PBE0 run on Lu4Al2O9 [P21/c] finished: average volume per atom = 13 Å3/atom
r2SCAN run on monoclinic Ag2CO3, [001] axis strained uniaxially by +1% finished: average volume per atom = 13 Å3/atom; vs experiment: unstrained Ag2CO3 (P21/m): volume 12.57 Å³/atom (diffraction)
PBEsol run on Ba2Ca4Sr3Mg3 [C2/m, no. 12] finished: average volume per atom = 41 Å3/atom
SevenNet-l3i5 (machine-learned potential) run on InNi2Al [P4/mmm, no. 123] finished: average volume per atom = 14 Å3/atom
PET-OMat-S (machine-learned potential) run on Sr2RuPt3Si4 [P-4m2, no. 115] finished: average volume per atom = 18 Å3/atom
r2SCAN run on Ca5Y [P4/mmm, no. 123] finished: average volume per atom = 41 Å3/atom
r2SCAN run on LiB [P6_3/mmc, no. 194] finished: average volume per atom = 11 Å3/atom
r2SCAN run on Li3Cr2PuSe6 [C2/m, no. 12] finished: average volume per atom = 20 Å3/atom
r2SCAN run on NbBe3 [R-3m, no. 166] finished: average volume per atom = 11 Å3/atom
PBE0 run on Cs2K2OAt2 [I4/mmm, no. 139] finished: average volume per atom = 43 Å3/atom
r2SCAN+rVV10 run on Cd2GeSiAs4 [I-4] finished: average volume per atom = 24 Å3/atom
r2SCAN+rVV10 run on SrLa2InN [P4/mmm, no. 123] finished: average volume per atom = 27 Å3/atom
PBEsol run on RbCa2Cl5 [Immm, no. 71], at p = 1.5 GPa finished: average volume per atom = 25 Å3/atom
r2SCAN run on Ba2Sn0.889Zr0.111O4 [I4/mmm, no. 139], random mixed crystal finished: average volume per atom = 16 Å3/atom
r2SCAN run on orthorhombic CsH2AsO4 finished: average volume per atom = 16 Å3/atom; vs experiment: volume 15.72 Å³/atom (diffraction)
HSE06 run on Sr2SnO4 [P42/ncm], -1% uniaxial strain along [001] finished: average volume per atom = 15 Å3/atom